{"compound": "Mg5Pt6Sn", "space_group": "Cmmm, No. 65", "method": "r2SCAN", "bulk modulus B [GPa]": 144}
{"compound": "ZrTa2C2", "space_group": "R-3m, No. 166", "method": "r2SCAN", "bulk modulus B [GPa]": 252}
{"compound": "Pd6Cu2Zn", "space_group": "Fmmm, No. 69", "method": "PET-OMat-S (machine-learned potential)", "bulk modulus B [GPa]": 153}
{"compound": "GaAlWO6", "space_group": "P-31c", "method": "BEEF-vdW", "bulk modulus B [GPa]": 177}
{"compound": "MgZnSnO4", "space_group": "Imma", "method": "r2SCAN", "bulk modulus B [GPa]": 155}
{"compound": "Bi5Ru2O12", "space_group": "C2/m, No. 12", "method": "r2SCAN", "bulk modulus B [GPa]": 118}
{"compound": "K2B4O5(OH)4·H2O", "space_group": "P-1", "method": "r2SCAN", "bulk modulus B [GPa]": 34}
{"compound": "YNb6Sn6", "space_group": "P6/mmm, No. 191", "method": "r2SCAN", "bulk modulus B [GPa]": 125}
{"compound": "BiGaAsO6", "space_group": "P-31c, No. 163", "method": "r2SCAN", "bulk modulus B [GPa]": 167}
{"compound": "Gd3Ni6Ga2", "space_group": "Im-3m, No. 229", "method": "r2SCAN", "bulk modulus B [GPa]": 108}
{"compound": "La2NiAu2", "space_group": "C2/m, No. 12", "method": "PBEsol", "bulk modulus B [GPa]": 79}
{"compound": "YCu4Ga6", "space_group": "P-6m2, No. 187", "method": "r2SCAN", "bulk modulus B [GPa]": 103}
{"compound": "Ga3O3(PO4)", "space_group": "R3m", "method": "r2SCAN", "bulk modulus B [GPa]": 174}
{"compound": "BiSnMoO6", "space_group": "P4_2nm, No. 102", "method": "r2SCAN+U", "bulk modulus B [GPa]": 173}
{"compound": "Pb2InBr5", "space_group": "P21/c", "method": "r2SCAN+rVV10", "bulk modulus B [GPa]": 26}
{"compound": "HfZrO4", "space_group": "P-1", "method": "r2SCAN", "bulk modulus B [GPa]": 198}
{"compound": "CaAgBiTe3", "space_group": "R3m, No. 160", "method": "r2SCAN+rVV10", "bulk modulus B [GPa]": 45}
{"compound": "PdBi3", "space_group": "R-3m, No. 166", "method": "r2SCAN", "bulk modulus B [GPa]": 29}
{"compound": "SrMg2InZn", "space_group": "I4mm", "method": "PET-OMAD-S (machine-learned potential)", "bulk modulus B [GPa]": 37}
{"compound": "tetragonal barium tungstate", "method": "PBEsol", "bulk modulus B [GPa]": 63, "experiment": "bulk modulus 52 GPa (scheelite, 300 K, powder x-ray diffraction under pressure)"}
{"compound": "Ba4BiPO", "space_group": "I4mm, No. 107", "method": "r2SCAN+rVV10", "bulk modulus B [GPa]": 38}
{"compound": "Ag3PO4", "space_group": "C2/c", "method": "r2SCAN", "bulk modulus B [GPa]": 84}
{"compound": "Na7O2I3", "space_group": "I4/mmm, No. 139", "method": "r2SCAN", "bulk modulus B [GPa]": 27}
{"compound": "MgRh4Sn6", "space_group": "I-42m, No. 121", "method": "r2SCAN", "bulk modulus B [GPa]": 118}